{"formula": "NdFe2Si2", "sg": "No. 139", "xc": "PBEsol", "cell volume per atom [Å³ per atom]": 14.8}
{"formula": "ZnCrF7", "sg": "No. 74", "xc": "r²SCAN+rVV10", "cell volume per atom [Å³ per atom]": 13.1}
{"formula": "La2RuGa6", "sg": "No. 225", "xc": "r2SCAN", "cell volume per atom [Å³ per atom]": 19.9}
{"formula": "LaPt2Al", "sg": "No. 194", "xc": "r2SCAN", "cell volume per atom [Å³ per atom]": 20.8}
{"formula": "NiAu2Sn4", "sg": "No. 12", "xc": "r2SCAN", "cell volume per atom [Å³ per atom]": 22.0}
{"formula": "TlCeCoS3", "sg": "No. 11", "xc": "r²SCAN+rVV10", "cell volume per atom [Å³ per atom]": 25.3}
{"formula": "BxGa1−xP (x = 0.933)", "sg": "No. 186", "case": "chemically disordered alloy", "xc": "r2SCAN", "cell volume per atom [Å³ per atom]": 12.2}
{"formula": "AuInTe2", "sg": "I-42d", "xc": "PET-OMat-S (machine-learned potential)", "cell volume per atom [Å³ per atom]": 34.5}
{"formula": "NpO2Br2", "sg": "No. 139", "xc": "r²SCAN+rVV10", "cell volume per atom [Å³ per atom]": 25.7}
{"formula": "Zr3CoGe2", "sg": "No. 62", "xc": "r2SCAN", "cell volume per atom [Å³ per atom]": 18.4}
{"formula": "C2H2N2S", "sg": "No. 62", "case": "at a pressure of 8 GPa", "xc": "MACE-MPA-0+D3(BJ) (machine-learned potential)", "cell volume per atom [Å³ per atom]": 9.6}
{"formula": "C32H34N2O2S2", "sg": "No. 2", "case": "at a pressure of 1.5 GPa", "xc": "r²SCAN+rVV10", "cell volume per atom [Å³ per atom]": 8.1, "lab value": "C32H34N2O2S2 (P-1) at ambient pressure: volume 9.44 Å³/atom (173 K, diffraction)"}
{"formula": "RbMgN3O6", "sg": "No. 146", "xc": "r2SCAN", "cell volume per atom [Å³ per atom]": 12.6}
{"formula": "kesterite CuAgZnSnSe4", "xc": "PET-OMat-S (machine-learned potential)", "cell volume per atom [Å³ per atom]": 25.5}
{"formula": "V2BrClF4", "sg": "P21/m", "xc": "r²SCAN+U+rVV10", "cell volume per atom [Å³ per atom]": 17.3}
{"formula": "TaTiVCu", "sg": "No. 40", "xc": "r2SCAN", "cell volume per atom [Å³ per atom]": 14.9}
{"formula": "La3MgAg2", "sg": "No. 123", "xc": "r2SCAN", "cell volume per atom [Å³ per atom]": 29.0}
{"formula": "CaNiCu2", "sg": "R-3m", "xc": "r2SCAN", "cell volume per atom [Å³ per atom]": 15.1}
{"formula": "ordered MgGe0.5Si0.5N2", "sg": "No. 7", "xc": "r²SCAN+rVV10", "cell volume per atom [Å³ per atom]": 11.1}
{"formula": "SbSe2", "sg": "No. 12", "xc": "r²SCAN+D3(BJ)", "cell volume per atom [Å³ per atom]": 27.4}
{"formula": "SrCu2GeSb2", "sg": "No. 164", "xc": "PET-MAD-S 1.6 (machine-learned potential)", "cell volume per atom [Å³ per atom]": 22.5}
{"formula": "Ta2HfC2Si", "sg": "No. 107", "xc": "r2SCAN", "cell volume per atom [Å³ per atom]": 14.5}
{"formula": "rhombohedral nickel trifluoride", "sg": "No. 167", "xc": "BLYP", "cell volume per atom [Å³ per atom]": 11.5}
{"formula": "ScNbTe3", "sg": "No. 156", "xc": "r²SCAN+rVV10", "cell volume per atom [Å³ per atom]": 27.1}